Simulation summary

According to PBEsol+DMFT at 600 K with a fixed double counting, paramagnetic, NaFe4Sb12 skutterudite (double counting: fixed, bands: pbesol, kelvin: 600) has a DMFT gap in the paramagnetic phase of 0.0 eV, a mass renormalisation factor within DMFT of 1.75, a γ_DMFT per f.u. of 148.0 mJ/(mol K²), a largest long-lived local moment along one axis in paramagnetic DMFT of 0.84 μB and a largest DMFT instantaneous local moment m_inst along the spin quantisation axis of 1.81 μB. Experimentally, NaFe4Sb12 (Im-3) has a band gap of 0 eV (a metal, no gap) and a Sommerfeld coefficient of 145 mJ/(mol K²) (below 14 K, from the heat capacity, on a polycrystal).
According to r2SCAN+DMFT at 600 K with a fixed double counting, paramagnetic, millerite (NiS) has a DMFT gap in the paramagnetic phase of 0.0 eV, a mass renormalisation factor within DMFT of 1.30, a γ_DMFT per f.u. of 2.9 mJ/(mol K²), an equal-time local moment from DMFT of 1.058 μB and a local magnetic moment at long times in dynamical mean-field theory of 0.09 μB. Measurements on NiS (NiAs type, P63/mmc) find a Sommerfeld coefficient of 6 mJ/(mol K²) (approximate, metallic high-temperature or high-pressure phase). Measurements on NiS (hexagonal NiAs-type, low-temperature phase, P63/mmc) find a band gap of 0.15 eV (single crystal, optical reflectivity).